| Crystal | Symmetry | measured | Method | Result |
|---|---|---|---|---|
| TaO2 | I41/a | TaO2 (tetragonal, P42/mnm): density = 10 g/cm³ (298 K) | DFT-r2SCAN | shear modulus of elasticity 102 GPa; Young's modulus E 272 GPa; Poisson ratio 0.33; density 10.1 g cm⁻³; inverse volume compressibility 263 GPa; elastic anisotropy index Aᵁ 0.59 |
| Ga2 N2 Sr1 | R-3m | - | DFT-r2SCAN | shear modulus of elasticity 87 GPa; Young's modulus E 210 GPa |
| Ni3 Si1 Zn2 | Cmmm | - | DFT-r2SCAN | shear modulus of elasticity 46.3 GPa; Young's modulus E 128 GPa; Poisson ratio 0.38; density 8.17 g cm⁻³; inverse volume compressibility 175 GPa; elastic anisotropy index Aᵁ 12 |
| Cu1 Mg2 O6 W1 | P2_1/c | - | DFT-r2SCAN | shear modulus of elasticity 70.1 GPa; Young's modulus E 178 GPa; Poisson ratio 0.27; density 6.16 g cm⁻³; inverse volume compressibility 110 GPa; elastic anisotropy index Aᵁ 1.0 |
| Ge2 Ir1 Rh1 | Pmn2_1 | - | DFT-r2SCAN | shear modulus of elasticity 66.3 GPa; Young's modulus E 177 GPa; Poisson ratio 0.33; density 11.9 g cm⁻³; inverse volume compressibility 165 GPa; elastic anisotropy index Aᵁ 2.0 |
| Ba3 Ca1 Sn3 | Cmcm | - | DFT-r2SCAN | shear modulus of elasticity 19.0 GPa; Young's modulus E 46.8 GPa; Poisson ratio 0.23; density 4.86 g cm⁻³; inverse volume compressibility 28.8 GPa; elastic anisotropy index Aᵁ 0.24 |
| C1 Fe1 Nb2 | P6_3/mmc | - | DFT-PBEsol | shear modulus of elasticity 75 GPa; Young's modulus E 200 GPa |
| Fe2P3Se | Pm | - | DFT-r2SCAN | shear modulus of elasticity 128 GPa; Young's modulus E 299 GPa; Poisson ratio 0.17; density 5.72 g cm⁻³; inverse volume compressibility 143 GPa; elastic anisotropy index Aᵁ 0.98 |
| LaPd2PtSi | I4mm | - | DFT-r2SCAN | shear modulus of elasticity 45.7 GPa; Young's modulus E 123 GPa; Poisson ratio 0.35; density 10.2 g cm⁻³; inverse volume compressibility 136 GPa; elastic anisotropy index Aᵁ 0.10 |
| Hf1 P1 Zr2 | P4_2/n | - | DFT-r2SCAN | shear modulus of elasticity 72 GPa; Young's modulus E 184 GPa |
| Cu1 Y2 Zn2 | C2/m | - | DFT-r2SCAN | shear modulus of elasticity 26.3 GPa; Young's modulus E 70.3 GPa; Poisson ratio 0.34; density 6.02 g cm⁻³; inverse volume compressibility 71.2 GPa; elastic anisotropy index Aᵁ 0.57 |
| Hf2Mn3Ir | R-3m | - | DFT-r2SCAN | shear modulus of elasticity 88.8 GPa; Young's modulus E 220 GPa; Poisson ratio 0.24; density 12.4 g cm⁻³; inverse volume compressibility 139 GPa; elastic anisotropy index Aᵁ 0.28 |
| Ce4B2N5 | C2/m | Ce4B2N5 (monoclinic): density = 7.03 g/cm³ (calculated from X-ray cell) | DFT-r2SCAN | shear modulus of elasticity 90.9 GPa; Young's modulus E 224 GPa; Poisson ratio 0.23; density 7.18 g cm⁻³; inverse volume compressibility 138 GPa; elastic anisotropy index Aᵁ 0.16 |
| In1 Ir2 Si1 Sr2 | P4mm | - | DFT-r2SCAN | shear modulus of elasticity 37.9 GPa; Young's modulus E 91.7 GPa; Poisson ratio 0.21; density 7.99 g cm⁻³; inverse volume compressibility 44.3 GPa; elastic anisotropy index Aᵁ 1.5 |
| Mg2Fe3Sb | R-3m | - | DFT-r2SCAN | shear modulus of elasticity 54.0 GPa; Young's modulus E 136 GPa; Poisson ratio 0.26; density 5.75 g cm⁻³; inverse volume compressibility 92.3 GPa; elastic anisotropy index Aᵁ 0.29 |
| O3 Ru1 Sr1 | C2/m | O3 Ru1 Sr1 (Pnma): shear modulus = 60.1 GPa (sound velocities), Young's modulus = 161 GPa (sound velocities), Poisson's ratio = 0.343 (polycrystal, 97% dense, ultrasonic pulse-echo); O3 Ru1 Sr1 (orthorhombic perovskite, Pnma): density = 6518 kg/m³, bulk modulus = 192 GPa (powder, 300 K, high-pressure XRD equation of state) | DFT-r2SCAN | shear modulus of elasticity 69.5 GPa; Young's modulus E 177 GPa; Poisson ratio 0.28; density 6.13 g cm⁻³; inverse volume compressibility 131 GPa; elastic anisotropy index Aᵁ 0.58 |